{"compound": "Pd5Zn2In", "space_group": "#55", "method": "r²SCAN", "maximum ρλ over the transport axes [×10⁻¹⁶ Ω m²]": 19.5}
{"compound": "La2Rh3CuGa4", "space_group": "P-4m2", "method": "r²SCAN", "free-carrier plasma frequency [eV]": 4.21, "Fermi velocity vF (rms) [×10⁵ m/s]": 4.38, "ρλ [×10⁻¹⁶ Ω m²]": 12.7, "plasma frequency along the direction where it is lowest [eV]": 2.89, "largest intraband plasma frequency [eV]": 4.74, "ρλ along the most favorable axis [×10⁻¹⁶ Ω m²]": 9.82}
{"compound": "HfPtSe2Te2", "space_group": "Pm", "method": "r²SCAN", "mean density of states in a window of roughly ±0.2 eV centred on EF [states/eV per atom]": 0.121}
{"compound": "marcasite-type OsAs2", "method": "revTPSS", "cell volume per atom [Å3/atom]": 16.8, "experiment": "volume = 16.82 Å³/atom (diffraction)"}
{"compound": "CaFe3O(PO4)3", "space_group": "#11", "method": "r2SCAN+U", "slope of ω(P) for the highest-energy phonon [cm-1/GPa]": 4.2, "mode gamma of the highest-energy phonon": 0.35, "lowest mode Grüneisen constant from 50 cm-1 upwards": -6.5, "bulk modulus B [GPa]": 99}
{"compound": "Sr4AuBi2", "space_group": "#166", "method": "r2SCAN+rVV10", "DOS(EF) (with SOC) [per eV per atom]": 0.58}
{"compound": "a-Sc0.9B0.1O1.5/GaN", "method": "r2SCAN with hybrid band edges", "remark": "a learned potential made the glass; this method failed a lab check: barrier for electrons", "electron injection barrier [eV]": 1.693}
{"compound": "Sc2CI2", "space_group": "#164", "method": "r2SCAN+rVV10 shifted to the HSE06 gap", "calculated absorption onset energy minus bandgap [eV]": 1.23, "threshold energy for direct absorption of 10 per micrometer [eV]": 1.97, "α_direct at λ = 589 nm [per μm]": 21, "ideal solar conversion efficiency of a 0.5 micron thick PV cell without phonon-assisted absorption [%]": 6.0}
{"compound": "Ag8Pb", "space_group": "#139", "method": "MACE-MPA-0 (machine-learned potential)", "second-order elastic constant C44 [GPa]": 28.08, "νH": 0.377, "longitudinal wave speed cL in a polycrystal [km s⁻¹]": 2.946, "aggregate shear-wave velocity VS [km s⁻¹]": 1.311, "Debye temperature from elastic wave velocities [K]": 164.6}
{"compound": "CuGaSnSe4", "space_group": "#82", "method": "r2SCAN's bands fitted to HSE06's (with spin-orbit coupling)", "Eg used (HSE06+SOC) [eV]": 1.48}
{"compound": "TbGa3", "space_group": "#221", "method": "r²SCAN", "Tb 5d PDOS per atom integrated over occupied states": 2.6, "occupied Tb 5d band center relative to the Fermi level [eV]": -2.69, "Ga 4s PDOS per atom integrated over occupied states": 1.1, "occupied Ga 4s band center relative to the Fermi level [eV]": -6.05, "Ga 4p PDOS per atom integrated over occupied states": 1.9, "occupied Ga 4p band center relative to the Fermi level [eV]": -3.18}
{"compound": "Mg2CoNiGe2", "space_group": "#72", "method": "r²SCAN", "maximum ρλ over the transport axes [×10⁻¹⁶ Ω m²]": 17.9}
{"compound": "Ta3VN4", "space_group": "#187", "system": "neutral tantalum antisite on the vanadium site, 32-atom cell", "method": "r²SCAN", "calculated HOMO-LUMO energy gap ΔEHL [eV]": 0.000}
{"compound": "MnNiCuIn", "space_group": "#216", "method": "r²SCAN", "free-carrier plasma frequency [eV]": 6.87, "Fermi velocity vF (rms) [×10⁵ m/s]": 7.77, "ρλ [×10⁻¹⁶ Ω m²]": 8.68, "degree of transport spin polarisation [%]": 48}
{"compound": "amorphous Hf88Al12 oxynitride with 50% N", "method": "r2SCAN+rVV10", "remark": "a learned potential made the glass", "mass density [g/cm³]": 9.49}
{"compound": "BiTi8O7", "space_group": "#65", "method": "r²SCAN", "calculated Eg^SOC [eV]": 0.00}
{"compound": "CdThF6", "space_group": "#225", "method": "r2SCAN + spin-orbit coupling", "spin splitting of the valence band [meV]": 0.00, "valence-band spin-splitting coefficient α [eV Å]": 0.00, "spin-splitting energy ΔE (CB) [meV]": 0.00, "spin-splitting parameter α of the conduction band [eV Å]": 0.00}
{"compound": "Gd(C2O4)Cl·3H2O", "space_group": "#14", "method": "r2SCAN+rVV10", "intralayer electron effective mass [m_e]": 5.3, "electron density-of-states effective mass [m_e]": 7.8, "300 K effective density of conduction-band states NC [cm^-3]": 5.5e+20, "gap to the next-higher conduction band in the same spin channel [eV]": 0.00, "energy offset to the CBM of the other spin channel [eV]": 0.03, "valence-band hole effective mass [m_e]": 11}
{"compound": "ScHf3Ir2", "space_group": "#26", "method": "r²SCAN", "Sc 3d partial density of states at the Fermi level per eV per Sc atom": 0.76, "Hf 5d partial density of states at the Fermi level per eV per Hf atom": 0.78, "Ir 5d partial density of states at the Fermi level per eV per Ir atom": 0.21}
{"compound": "CsLiSO3·2H2O", "space_group": "#8", "method": "HSE", "high-frequency dielectric constant ε∞": 2.33, "real part of the refractive index": 1.53, "double refraction": 0.022, "normal-incidence reflectivity from ε∞": 0.043, "electronic polarizability volume [Å³ per formula unit]": 11.1}
{"compound": "Y6NiRu", "space_group": "#26", "method": "r²SCAN", "average Y Bader charge [e]": 0.96, "average Ni Bader charge [e]": -2.65, "average Ru Bader charge [e]": -3.09}
{"compound": "C14H12BrNO", "space_group": "#2", "method": "r2SCAN+rVV10 shifted to the HSE06 gap", "refractive index at 589 nm in a direction 22° from the b axis": 1.58, "index of refraction at 34° to the a-axis for a wavelength of 589 nm": 1.99, "589 nm refractive index for polarization 19° off the c-axis": 2.15}
{"compound": "SrFe3O(PO4)3", "space_group": "#11", "method": "r2SCAN+U", "C11 [GPa]": 111, "C12 [GPa]": 60.3, "C13 [GPa]": 61.6, "C22 [GPa]": 239, "C23 [GPa]": 68.5, "C33 [GPa]": 178}
{"compound": "B2 cobalt aluminide", "space_group": "#221", "system": "+1.5% shear strain between [001] and [110]", "method": "r²SCAN", "frequency of the lowest Γ-point optical mode (negative values denote imaginary frequencies) [cm-1]": 337.4}
{"compound": "TiW7", "space_group": "Im-3m", "method": "PBEsol + spin-orbit coupling", "critical temperature Tc (Coulomb pseudopotential μ* = 0.10) [K]": 0.00, "critical temperature Tc (Coulomb pseudopotential μ* = 0.16) [K]": 0.00}
{"compound": "Cs3LaNp2Se6", "space_group": "C2/m", "method": "r2SCAN+rVV10 shifted to the HSE06 gap", "calculated absorption onset energy minus bandgap [eV]": 0.21, "threshold energy for direct absorption of 10 per micrometer [eV]": 2.37, "α_direct at λ = 589 nm [per μm]": 6.1, "ideal solar conversion efficiency of a 0.5 micron thick PV cell without phonon-assisted absorption [%]": 22.2}
{"compound": "CsGaAsH", "space_group": "#156", "method": "HSE", "calculated bandgap [eV]": 1.74}
{"compound": "ScRhCu2", "space_group": "I4/mmm", "method": "r2SCAN-L", "ΔEf [eV per atom]": -0.45}
{"compound": "CaFe2O4", "space_group": "I41/amd", "method": "r2SCAN+U", "mean atoms-in-molecules (AIM) basin volume for Ca [Å^3]": 13.0, "mean atoms-in-molecules (AIM) basin volume for Fe [Å^3]": 8.0, "mean atoms-in-molecules (AIM) basin volume for O [Å^3]": 14.1}
{"compound": "Ti3MoSn2", "space_group": "#65", "method": "r²SCAN", "free-carrier plasma frequency [eV]": 2.56, "Fermi velocity vF (rms) [×10⁵ m/s]": 2.93, "ρλ [×10⁻¹⁶ Ω m²]": 23.7, "plasma frequency along the direction where it is lowest [eV]": 2.34, "largest intraband plasma frequency [eV]": 2.91, "ρλ along the most favorable axis [×10⁻¹⁶ Ω m²]": 19.7}
{"compound": "CeS2 (cerium disulfide)", "space_group": "#14", "method": "r²SCAN", "Ce 5d PDOS per atom integrated over occupied states": 1.8, "Ce 4f PDOS per atom integrated over occupied states": 1.2, "occupied Ce 4f band center relative to the Fermi level [eV]": -0.46, "S 3p PDOS per atom integrated over occupied states": 4.5, "occupied S 3p band center relative to the Fermi level [eV]": -3.53}
{"compound": "Fe2Pd", "space_group": "Immm", "method": "r²SCAN", "ρ [g/cm³]": 9.12, "energy relative to the most stable decomposition products [meV atom⁻¹]": 41, "cohesive energy of the solid [eV per atom]": 4.52, "N(EF) [per eV per atom]": 0.65}